Simulation summary

We ran r²SCAN on KLiO (space group P6₃/mmc) and found that its volume is 13.7 A^3/atom.
When ReB (space group P6̄m2) is calculated with GGA-PBE, the volume is 10.7 A^3/atom.
When NaSnBiAs2 (space group R3m) is calculated with r2SCAN+rVV10, the volume is 27.1 A^3/atom.
When RbBaBiF6 (space group P3) is calculated with HSE, the volume is 17.6 A^3/atom.
We ran r²SCAN on Na3InP2 (space group P21/c) and found that its volume is 21.9 A^3/atom. Experimentally, Na3InP2 (P21/c) has a volume of 22.15 Å³/atom (diffraction).
We ran PBE+D3(BJ) on In₂O₃ (space group P3̄m1) and found that its volume is 12.6 A^3/atom. In the lab, In2O3 (R-3c) shows a volume of 12.61 Å³/atom (diffraction).
We ran r²SCAN on CaLuRh₂In₂ (space group P2₁/m) and found that its volume is 21.0 A^3/atom.
When Ni₃Pb₂S₂ (space group R3̄m) is calculated with r²SCAN, the volume is 17.8 A^3/atom. As measured, it has a volume of 17.51 Å³/atom (diffraction).
When SrS₂ (space group P4/mbm) is calculated with r²SCAN, the volume is 24.3 A^3/atom.
When Tl2Be5S6 (space group P-4m2) is calculated with r²SCAN, the volume is 18.0 A^3/atom.
When B2 ScAg (space group Pm-3m) is calculated with GGA-PBE, the volume is 20.3 A^3/atom. Experimentally, it has a volume of 19.86 Å³/atom (diffraction).
When C15 HfZn₂ is calculated with PET-MAD-S 1.6 (machine-learned potential), the volume is 15.9 A^3/atom. In experiments on HfZn2 (Fd-3m), the volume is 16.34 Å³/atom (diffraction).
We ran r2SCAN+rVV10 on La₃WN₅ (space group I4/mcm) and found that its volume is 15.6 A^3/atom.
When Na₃LuSnO₅ (space group C2/m) is calculated with r²SCAN, the volume is 12.3 A^3/atom.
When Cs2AgTcCl6 (space group Fm-3m) is calculated with r2SCAN+rVV10, the volume is 26.6 A^3/atom.
When Li₂Gd (space group Fd3̄m) is calculated with GGA-PBE, the volume is 24.2 A^3/atom.
When Ti₂Ge₂SbTe (space group P4mm) is calculated with r²SCAN, the volume is 19.1 A^3/atom.
We ran WC on Hf2ZrTaN4 (space group I-4m2) and found that its volume is 11.3 A^3/atom.
We ran MS2 on Rb₂PtC₂ (space group P3̄m1) and found that its volume is 26.4 A^3/atom. Experiment gives Rb2PtC2 (P-3m1) a volume of 26.08 Å³/atom (diffraction).
We ran LAK on Ag₃Pb (space group Pm3̄m) and found that its volume is 22.7 A^3/atom.
When KBeP (space group P6̄m2) is calculated with LAK, the volume is 20.8 A^3/atom.
We ran r²SCAN on NaHTeO₄ (space group P2₁/c) and found that its volume is 13.4 A^3/atom.
When Hg₂MoTe₂O₈ (space group P1̄) is calculated with r²SCAN, the volume is 18.9 A^3/atom.
When SrPbI₄ (space group Pmc2₁) is calculated with r2SCAN+rVV10, the volume is 38.0 A^3/atom.
We ran r²SCAN on anti-rutile Ti₂N and found that its volume is 12.3 A^3/atom. Experimentally, it has a volume of 12.37 Å³/atom (diffraction).
We ran r2SCANh on Zn2TcO4 (space group Imma) and found that its volume is 11.1 A^3/atom.
When Li₈SeS₃ (space group Pm3̄m) is calculated with GGA-PBEsol, the volume is 15.7 A^3/atom.
When Ti₃Mo₃Al₂ (space group R32) is calculated with GGA-PBEsol, the volume is 15.4 A^3/atom.
When CdRhF₇ (space group Cmcm) is calculated with r²SCAN, the volume is 15.0 A^3/atom.
When Ca(N₃)₂ (space group C2/c) is calculated with r²SCAN, the volume is 14.4 A^3/atom.
When BaCuIn6 (space group P4/mmm) is calculated with r²SCAN, the volume is 26.5 A^3/atom.
We ran r²SCAN on CsAg₂F₅ (space group C2/c) and found that its volume is 18.5 A^3/atom.